Computed values

fcc Ir [Fm-3m] / PW91 / electronic density of states near the Fermi level (within about 0.2 eV) 0.970 states/eV per atom / average Fermi velocity 7.591 10⁵ m/s / ħω_p (directional average) 10.51 eV / direction-averaged resistivity scaling figure of merit (ρ0λ) 3.712 10⁻¹⁶ Ω m²; vs observed: Ir (Fm-3m): product of resistivity and mean free path = 3.8 10⁻¹⁶ Ω m² (film, 295 K, by Fuchs' model, Fuchs-Sondheimer fit of resistivity against thickness)
CsCl-type YMg / DFT (PBE) / electronic density of states near the Fermi level (within about 0.2 eV) 1.254 states/eV per atom / average Fermi velocity 2.971 10⁵ m/s
hcp Ag [No. 194], started as hcp / DFT (PBEsol) / electronic density of states near the Fermi level (within about 0.2 eV) 0.280 states/eV per atom / average Fermi velocity 13.34 10⁵ m/s / ħω_p (directional average) 9.098 eV / Drude ħω_p (ab-plane component) 9.117 eV / intraband plasma energy for polarisation parallel to the c axis 9.060 eV / direction-averaged resistivity scaling figure of merit (ρ0λ) 8.187 10⁻¹⁶ Ω m²; vs observed: Ag (Fm-3m): plasma energy = 9 eV, plasma energy = 9.1 eV (Drude, interband term separate), plasma energy = 9.01 eV (Drude fit by eye to infrared optical constants)
ordered Ta0.5Nb0.5C [No. 187] / DFT (PBEsol) / electronic density of states near the Fermi level (within about 0.2 eV) 0.812 states/eV per atom / average Fermi velocity 3.571 10⁵ m/s / Hill-averaged shear modulus GH 125.0 GPa / Young's modulus E in the Hill approximation 329.1 GPa / single-crystal elastic constant C11 505.4 GPa / single-crystal elastic constant C12 177.0 GPa
fluorite-type AuGa2 / r2SCAN meta-GGA / electronic density of states near the Fermi level (within about 0.2 eV) 0.292 states/eV per atom / average Fermi velocity 11.58 10⁵ m/s / ħω_p (directional average) 7.709 eV / direction-averaged resistivity scaling figure of merit (ρ0λ) 10.56 10⁻¹⁶ Ω m²
ordered GaP0.5Sb0.5 [No. 166] / r2SCAN meta-GGA / electronic density of states near the Fermi level (within about 0.2 eV) 0.412 states/eV per atom / average Fermi velocity 9.391 10⁵ m/s / ħω_p (directional average) 7.616 eV / Drude ħω_p (ab-plane component) 7.803 eV / intraband plasma energy for polarisation parallel to the c axis 7.228 eV / direction-averaged resistivity scaling figure of merit (ρ0λ) 9.425 10⁻¹⁶ Ω m²
B2 RuAl, -2.25% biaxial strain in the (111) plane, other dimensions held / DFT (PBEsol) / electronic density of states near the Fermi level (within about 0.2 eV) 0.728 states/eV per atom / average Fermi velocity 5.960 10⁵ m/s / ħω_p (directional average) 8.233 eV / Drude ħω_p (ab-plane component) 8.284 eV / intraband plasma energy for polarisation parallel to the c axis 8.129 eV / direction-averaged resistivity scaling figure of merit (ρ0λ) 5.319 10⁻¹⁶ Ω m²
RuWN [No. 129], on the lattice of ZrWN / DFT (PBE) / electronic density of states near the Fermi level (within about 0.2 eV) 0.974 states/eV per atom
TiRh3 [Pm-3m] / DFT (PBE) / electronic density of states near the Fermi level (within about 0.2 eV) 0.863 states/eV per atom / average Fermi velocity 4.232 10⁵ m/s
PtPd2NiSi4 [No. 6], +2% biaxial strain in the (001) plane / r2SCAN meta-GGA / electronic density of states near the Fermi level (within about 0.2 eV) 0.227 states/eV per atom
NbTi2C3 [P-3m1] / r2SCAN meta-GGA / electronic density of states near the Fermi level (within about 0.2 eV) 0.261 states/eV per atom / ħω_p (directional average) 5.046 eV / Drude ħω_p (ab-plane component) 4.945 eV / intraband plasma energy for polarisation parallel to the c axis 5.243 eV / direction-averaged resistivity scaling figure of merit (ρ0λ) 12.63 10⁻¹⁶ Ω m² / ab-plane ρ × λ 13.23 10⁻¹⁶ Ω m²
delafossite PdCoO2 / DFT (PBEsol) (remark: doubtful) / electronic density of states near the Fermi level (within about 0.2 eV) 0.194 states/eV per atom
NaCl-type CdTe / DFT-LDA / electronic density of states near the Fermi level (within about 0.2 eV) 0.505 states/eV per atom / average Fermi velocity 5.517 10⁵ m/s
Al2PAs [R-3m] / vdW-DF / electronic density of states near the Fermi level (within about 0.2 eV) 0.348 states/eV per atom / average Fermi velocity 6.646 10⁵ m/s
ordered Nb0.5Ta0.5Ru [No. 225] / WC / electronic density of states near the Fermi level (within about 0.2 eV) 1.565 states/eV per atom / average Fermi velocity 3.008 10⁵ m/s
RhPtTi2 [No. 123] / DFT (PBE) / electronic density of states near the Fermi level (within about 0.2 eV) 1.217 states/eV per atom / average Fermi velocity 3.335 10⁵ m/s
Co2ZrSi2 [No. 139] / SCAN / electronic density of states near the Fermi level (within about 0.2 eV) 0.423 states/eV per atom
CuAl [P63/mmc], on the lattice of AgAl / DFT (PBEsol) / electronic density of states near the Fermi level (within about 0.2 eV) 0.370 states/eV per atom / average Fermi velocity 7.732 10⁵ m/s / single-crystal elastic constant C11 45.10 GPa / single-crystal elastic constant C12 51.65 GPa / single-crystal elastic constant C13 18.46 GPa / single-crystal elastic constant C33 93.05 GPa
CaCu5-type YCu5 [P6/mmm] / DFT (PBEsol) / electronic density of states near the Fermi level (within about 0.2 eV) 0.524 states/eV per atom / Hill-averaged shear modulus GH 50.67 GPa / Young's modulus E in the Hill approximation 134.1 GPa / single-crystal elastic constant C11 185.5 GPa / single-crystal elastic constant C12 89.63 GPa / single-crystal elastic constant C13 92.86 GPa
YPd2Sn [No. 225] / DFT-LDA / electronic density of states near the Fermi level (within about 0.2 eV) 0.505 states/eV per atom / average Fermi velocity 5.066 10⁵ m/s
RhTe [P63/mmc] / DFT (PBE) / electronic density of states near the Fermi level (within about 0.2 eV) 0.670 states/eV per atom / average Fermi velocity 4.960 10⁵ m/s
VTiNbN3 [I4mm] / vdW-DF-cx / electronic density of states near the Fermi level (within about 0.2 eV) 0.616 states/eV per atom
Pt3Ni2 [P-3m1], on the lattice of Al3Ni2 / r2SCAN meta-GGA / electronic density of states near the Fermi level (within about 0.2 eV) 1.607 states/eV per atom
(111) Mo surface, 4.6 Å film / DFT-LDA (remark: doubtful) / electronic density of states near the Fermi level (within about 0.2 eV) 0.651 states/eV per atom
MgSc2C2 [P-3m1] / r2SCAN meta-GGA / electronic density of states near the Fermi level (within about 0.2 eV) 0.045 states/eV per atom
BaFe2PAs [I4mm] / r2SCAN meta-GGA / electronic density of states near the Fermi level (within about 0.2 eV) 0.552 states/eV per atom
HfWC2 [P-3m1], on the lattice of HfTaC2 / DFT (PBEsol) / electronic density of states near the Fermi level (within about 0.2 eV) 0.416 states/eV per atom / average Fermi velocity 3.764 10⁵ m/s / ħω_p (directional average) 3.721 eV / Drude ħω_p (ab-plane component) 3.680 eV / intraband plasma energy for polarisation parallel to the c axis 3.801 eV / direction-averaged resistivity scaling figure of merit (ρ0λ) 14.55 10⁻¹⁶ Ω m²
ZrCu2Al [No. 225], on the lattice of ZrPd2Al / DFT (PBEsol) / electronic density of states near the Fermi level (within about 0.2 eV) 0.345 states/eV per atom / average Fermi velocity 6.715 10⁵ m/s
TaVN2 [No. 187] / DFT-LDA / electronic density of states near the Fermi level (within about 0.2 eV) 0.321 states/eV per atom / average Fermi velocity 3.036 10⁵ m/s
Fe2CoPt3Ni2 [No. 25], +6.75% shear strain between [001] and [010] / DFT (PBE) / electronic density of states near the Fermi level (within about 0.2 eV) 0.682 states/eV per atom / spin polarisation in the vicinity of the Fermi level -50.07 % / maximum site-projected spin moment 3.057 μ_B / elastic strain energy 21.42 meV/atom / τ 7.764 GPa
VNb3N4 [No. 187], on the lattice of VW3N4 / r2SCAN meta-GGA / electronic density of states near the Fermi level (within about 0.2 eV) 0.095 states/eV per atom
PtTe, free-standing 2D crystal, two layers, parallel, Te over Te / rev-vdW-DF2 / electronic density of states near the Fermi level (within about 0.2 eV) 0.559 states/eV per atom / bilayer E_bind per unit area 0.346 J/m2